Calculated properties

| compound | space group | system | theory | remark | result | measured |
|---|---|---|---|---|---|---|
| rhombohedral Co3Al4 | R-3m | - | DFT-r2SCAN | - | volume 12 Å³ per atom | - |
| orthorhombic Pt3In2Ge | Cmcm | - | DFT-r2SCAN | - | mean Bader charge (Pt) -0.80 e; mean Bader charge (In) 0.88 e; mean Bader charge (Ge) 0.65 e | - |
| trigonal CsTlSnBr6 | P312 | - | r2SCAN+rVV10 | - | mean Bader basin volume (Cs) 40.1 Å³; mean Bader basin volume (Tl) 34.1 Å³; mean Bader basin volume (Sn) 14.6 Å³; mean Bader basin volume (Br) 41.0 Å³ | - |
| NaMg(SO4)F·2H2O | P21/m | - | DFT-r2SCAN | - | quadrupole coupling size (Mg) 4.72 MHz; highest NQR line (Mg) 1.31 MHz; field gradient Vzz (S) -1.94 ×10²¹ V/m²; field gradient's asymmetry (S) 0.43; quadrupole coupling size (S) 3.26 MHz; highest NQR line (S) 1.68 MHz | - |
| tetragonal Al2AsP | P-4m2 | n-type carriers | HSE06 + spin-orbit coupling | - | highest power factor over relaxation time (300 K) 3.5 ×10¹⁰ W/(m K² s); highest power factor over relaxation time (600 K) 14 ×10¹⁰ W/(m K² s); highest power factor over relaxation time (900 K) 30 ×10¹⁰ W/(m K² s) | - |
| tetragonal La2AgAl7 | P4mm | - | DFT-r2SCAN | - | electrons per atom (filled shells, Al 3p) 2.2; band centre from the Fermi level (filled shells, Al 3p) -3.34 eV | - |
| cubic antiperovskite Ca3PN | - | - | r2SCAN+rVV10 | - | shear modulus 59 GPa; Young's modulus 139 GPa | - |
| (001)-oriented tetragonal IrNi2 surface | I4/mmm | 10.3 Å thick layer | rVV10 | - | density of states within about 0.2 eV of the Fermi level 1.715 states/eV per atom | - |
| cubic InAl3As4 | P-43m | - | r2SCAN+rVV10 | - | shear modulus 40 GPa; Young's modulus 101 GPa | - |
| (100)-oriented tetragonal CsRbBr2F2 surface | I4mm | 4.2 Å thick layer | DFT-PBEsol | - | surface energy 0.2 J/m² | - |
| monoclinic Cu2In2Te3S | C2 | - | DFT-r2SCAN | - | formation energy -0.4 eV per atom | - |
| tetragonal InIr3S6 | I41/amd | temperature: 300, mass of: S, mass: 96.0 | Boltzmann equation in r2SCAN+rVV10, with S's mass set to 96 | - | mean lattice thermal conductivity at 300 K by the Boltzmann equation in r2SCAN, with one element's mass changed 11.12 W/(m K); lattice thermal conductivity in its best direction at 300 K by the Boltzmann equation in r2SCAN, with one element's mass changed 12.10 W/(m K); lattice thermal conductivity in its worst direction at 300 K by the Boltzmann equation in r2SCAN, with one element's mass changed 9.15 W/(m K); ratio of the best direction's lattice thermal conductivity to the worst's at 300 K by the Boltzmann equation in r2SCAN, with one element's mass changed 1.32; mean lattice thermal conductivity with one isotope of each element at 300 K by the Boltzmann equation in r2SCAN, with one element's mass changed 11.20 W/(m K); mean width of the phonons, as a share of their frequency, at 300 K by the Boltzmann equation in r2SCAN, with one element's mass changed 0.40 % | - |
| tetragonal Cu2MgSnTe4 | I-4 | - | HSE06 + spin-orbit coupling | - | undoped conductivity over relaxation time (300 K) 4.5e-05 ×10¹⁸ per Ω m s; undoped conductivity over relaxation time (600 K) 0.025 ×10¹⁸ per Ω m s; undoped conductivity over relaxation time (900 K) 0.26 ×10¹⁸ per Ω m s | - |
| tetragonal YbCoGeH | P4/nmm | - | DFT-r2SCAN | - | magnetisation 0.066 T; spin polarisation at Fermi level -78 % | - |
| tetragonal TiCu2Al5 | I4/mmm | - | DFT-r2SCAN | - | density of states within about 0.2 eV of the Fermi level 0.334 states/eV per atom; shear modulus (Hill average) 73.72 GPa; Young's modulus (Hill average) 184.7 GPa; elastic constant C11 224.2 GPa; elastic constant C12 49.42 GPa; elastic constant C13 100.9 GPa | - |
| VCoPt6 | P4/mmm | - | DFT-r2SCAN | - | field gradient Vzz (V) 1.73 ×10²¹ V/m²; field gradient's asymmetry (V) 0.95; quadrupole coupling size (V) 2.17 MHz; highest NQR line (V) 0.421 MHz; field gradient Vzz (Co) 4.55 ×10²¹ V/m²; field gradient's asymmetry (Co) 0.00 | - |
| BaP3 | P21/c | holes | r2SCAN + spin-orbit coupling | - | highest power factor over relaxation time (300 K) 21 ×10¹⁰ W/(m K² s); highest power factor over relaxation time (600 K) 33 ×10¹⁰ W/(m K² s); highest power factor over relaxation time (900 K) 37 ×10¹⁰ W/(m K² s) | - |
| delafossite YCuO2 | R-3m | antisite Cu on the Y sublattice | r2SCAN with HSE06 band edges | further charges may be stable | transition level below conduction band (0/-1) 2.45 eV; transition level above valence band (-1/-2) 1.71 eV; transition level below conduction band (-1/-2) 2.20 eV; transition level above valence band (-2/-4) 3.54 eV; transition level below conduction band (-2/-4) 0.38 eV | - |
| rhombohedral Mg4Co4MnAl4Ge3O24 | R-3 | - | DFT-r2SCAN | - | shear modulus 137 GPa; Young's modulus 342 GPa | - |
| rhombohedral Ag3Bi3MnSe8 | R-3m | - | DFT-HSE06 | - | calculated band gap 0.0 eV | - |
| orthorhombic Zn2SiO4 | Pbca | - | DFT-HSE06 | - | calculated band gap 4.7 eV | Zn2SiO4 (willemite, R-3): band gap 5.4 eV |
| HgMgS (Hg fraction 0.891) | F-43m | disordered solid solution | r2SCAN+rVV10 | - | volume 25 Å³ per atom | - |
| α-CaH2 | - | - | DFT-r2SCAN | - | field gradient Vzz (Ca) 1.17 ×10²¹ V/m²; field gradient's asymmetry (Ca) 0.93; quadrupole coupling size (Ca) 1.16 MHz; highest NQR line (Ca) 0.225 MHz | field gradient asymmetry 0.7 (for Ca, give or take 0.2, by solid-state nuclear magnetic resonance, on a powder), quadrupole coupling 1.2 MHz (for Ca, give or take 0.1, for ⁴³Ca, by solid-state nuclear magnetic resonance, on a powder) |
| WGe2 | I4/mmm | - | DFT-r2SCAN | - | density of states within about 0.4 eV of the Fermi level 0.227 states/eV per atom | - |
| orthorhombic Zn2AlO2(BO3) | Pbam | (001) slab | DFT-r2SCAN | - | surface ionization energy 6.0 eV | - |
| monoclinic IrPSeS3 | C2/m | - | r2SCAN+rVV10 | - | mean Bader basin volume (Ir) 16.4 Å³; mean Bader basin volume (P) 11.9 Å³; mean Bader basin volume (Se) 24.2 Å³; mean Bader basin volume (S) 24.1 Å³ | - |
| double perovskite Ca3TeO6 | - | Sb substituting for Te | r2SCAN with HSE06 band edges | further charges may be stable | zero phonon line (electron capture at charge 0) 4.07 eV; relaxation energy (electron capture at charge 0) 1.20 eV; mean phonon energy (electron capture at charge 0) 54 meV; lower bound on the Huang Rhys factor (electron capture at charge 0) 22.4; classical barrier to nonradiative capture (electron capture at charge 0) 1.71 eV; emission peak if radiative (electron capture at charge 0) 2.87 eV | - |
| hexagonal HfZrSbAs | P63mc | neutral Sb vacancy defect, 32-site supercell, all Δμ = 0 relative to the elemental phases | optB86b-vdW | doubtful: it includes the strain energy of another functional's geometry | formation energy 3.8 eV | - |
| triclinic CuSe6Br2 | P-1 | - | r2SCAN+rVV10 | - | electron density of states mass 5.9 m_e; effective density of conduction states at 300 K 3.6e+20 per cm³; distance to the next conduction band of its spin 0.99 eV; hole mass 3.9 m_e; hole density of states mass 8.7 m_e; effective density of valence states at 300 K 6.4e+20 per cm³ | - |
| orthorhombic CaH2(100)/rhombohedral SrNiF6(10-10) heterostructure | - | - | r2SCAN+rVV10 with HSE06 band edges | - | valence offset (film less substrate) 3.10 eV; conduction offset (film less substrate) 3.39 eV | - |
| orthorhombic Ba3CaSi2 | Ibam | P substituting for Si, at the defect's most favorable μ limit | r2SCAN with HSE06 band edges | further charges may be stable | formation energy with Fermi level at valence band top (charge +1) -0.18 eV; formation energy with Fermi level at valence band top (charge 0) 0.16 eV | - |
| tetragonal CuTiSbS4 | P4122 | - | r2SCAN+rVV10 | - | density 4.33 g/cm³; energy above competing phases 11 meV/atom; cohesive energy 4.29 eV/atom | - |